DFT results

HSE run on B2NAs (P-4m2), -0.8% uniaxial strain along [001] finished: cell volume per atom = 9.4 Å³/atom
r²SCAN+rVV10 run on tetragonal Cl4Cs2O2Os (I4/mmm) finished: cell volume per atom = 27.4 Å³/atom
MACE-MPA-0 (a learned potential that was trained on PBE), at its own relaxed structure and not DFT's run on halite (ClNa) finished: cell volume per atom = 23.3 Å³/atom [lab value: volume 22.43 Å³/atom (diffraction)]
r²SCAN run on trigonal AlHf7N8 (P3m1) finished: cell volume per atom = 11.6 Å³/atom
MACE-MPA-0 (machine-learned potential) run on tetragonal Ca3CePd4 (P4/mmm) finished: cell volume per atom = 22.4 Å³/atom
PET-OMat-S (machine-learned potential) run on orthorhombic Ir4NiPd4 (Imm2) finished: cell volume per atom = 14.4 Å³/atom
r²SCAN+D3(BJ) run on 1T-NbTe2 (P-3m1), -0.8% uniaxial strain along [11-20] finished: cell volume per atom = 26.8 Å³/atom [lab value: unstrained NbTe2 (C2/m): volume 26.20 Å³/atom (diffraction)]
GGA-PBEsol run on orthorhombic MgMnPt2 (Pmmm), at 1.5 GPa finished: cell volume per atom = 14.6 Å³/atom